Computed values

beta-tin Si (I41/amd)
functional: CHGNet 0.3.0 (machine-learned potential)
volume: 15.3 Å³ per atom
experiment: Si (Fd-3m): volume = 20.02 Å³/atom (298 K, diffraction)

monoclinic BiRbF4 (P2_1/m, #11)
functional: rev-vdW-DF2
volume: 19.7 Å³ per atom

orthorhombic HeSiO2 (Ima2, #46)
functional: PBE0
volume: 12.6 Å³ per atom

CsNaCl2 (Fm-3m)
functional: r²SCAN+rVV10
volume: 29.0 Å³ per atom

CoNi2Si6 (Immm)
functional: r²SCAN+rVV10
volume: 12.6 Å³ per atom

orthorhombic SnSi2Ge3 (Imm2, #44)
functional: LDA
volume: 22.5 Å³ per atom

tetragonal PtIr (P4/mmm, #123)
functional: PBEsol
volume: 14.5 Å³ per atom

Mg3Mo2B6 (Cmmm)
functional: r2SCAN
volume: 10.4 Å³ per atom

cubic Ir2N (Fm-3m, #225)
functional: PBE
volume: 12.9 Å³ per atom

fluorite-type Ga2Pt (Fm-3m, #225)
functional: PBE
volume: 18.2 Å³ per atom
experiment: volume = 17.21 Å³/atom (diffraction)

tetragonal GaYN2 (P-4m2, #115), at 5 GPa
functional: optB88-vdW
volume: 14.5 Å³ per atom

antifluorite magnesium stannide (Fm-3m, #225), at 1.5 GPa
functional: PBEsol
volume: 24.7 Å³ per atom
experiment: Mg2Sn (Fm-3m) at ambient pressure: volume = 25.80 Å³/atom (diffraction)